Computed values

With DFT (r2SCAN), we obtain for orthorhombic La1 Si4 Sr2 (Immm) an elastic constant C11 of 115 GPa, an elastic constant C12 of 40.7 GPa, an elastic constant C13 of 28.5 GPa, an elastic constant C22 of 105 GPa, an elastic constant C23 of 29.6 GPa and an elastic constant C33 of 109 GPa.

With DFT (r2SCAN), we obtain for trigonal O6 Sc1 W1 Y1 (P-31c) a principal EFG component Vzz at the W site of 6.86 ×10²¹ V/m², a η of the EFG at W of 0.00, a principal EFG component Vzz at the O site of 1.39 ×10²¹ V/m², a η of the EFG at O of 0.86, an absolute value of the nuclear quadrupole coupling constant of oxygen of 0.860 MHz and a maximum oxygen nuclear quadrupole resonance (NQR) frequency of 0.233 MHz.

With DFT (r2SCAN), we obtain for orthorhombic Ga1 Ni5 P2 (Immm) a formation energy per atom of -0.44 eV per atom.

Calculations on tetragonal Ca8 S1 Sb5 (I-4) with r²SCAN+rVV10 yield a principal EFG component Vzz at the S site of 1.84 ×10²¹ V/m², a η of the EFG at S of 0.00, an absolute value of the nuclear quadrupole coupling constant of sulfur of 3.08 MHz and a maximum sulfur nuclear quadrupole resonance (NQR) frequency of 1.54 MHz.

Calculations on tetragonal Cd2 Se1 Te1 (I-42d) with r²SCAN+rVV10 yield a hole eff. mass (ab plane) of 0.70 m_e and a hole mass parallel to the c-axis of 0.65 m_e.

Calculations on wurtzite CuI (P63mc) with r²SCAN+rVV10 yield a me* (DOS) of 0.18 m_e, a Nc at room temperature of 2e+18 cm^-3, a gap to the next-higher conduction band of 0.66 eV, a hole effective mass of 1.1 m_e, a mh* (DOS) of 1.7 m_e and an effective density of states for holes at room temperature of 5.6e+19 cm^-3. As measured, CuI (γ, F-43m) has a hole mass of 1.4 m_e.

With SevenNet-0 (machine-learned potential), we obtain for trigonal Al3 Co2 Pt1 (P3m1) a mean atomic volume of 14.5 Å3/atom.

With DFT (r2SCAN), we obtain for rhombohedral Ni1 Rh2 Sc4 Zn1 (R-3m) a bulk modulus of 121 GPa.

Calculations on hexagonal Mg5 Sr1 (P6/mmm) with AM05 yield a DOS within ~0.2 eV of EF of 0.577 states/eV per atom.

Calculations on tetragonal As2 Ni1 U1 (P4/nmm) with DFT (r2SCAN) yield a magnitude of the U spin magnetic moment with spin-orbit coupling of 1.98 Bohr magnetons.

With DFT (r2SCAN), we obtain for DyCo3B2 (P6/mmm) (remark: 4f moments left out) a magnetic moment of 0.00 μB/atom. As measured, DyCo3B2 (P6/mmm) has a saturation moment per atom of 1.573 μB (magnetization at 4.2 K up to 7 T).

With DFT (r2SCAN), we obtain for monoclinic O6 Ru1 Sc1 Sr2 (C2/m) a mean atomic volume of 12.7 Å3/atom.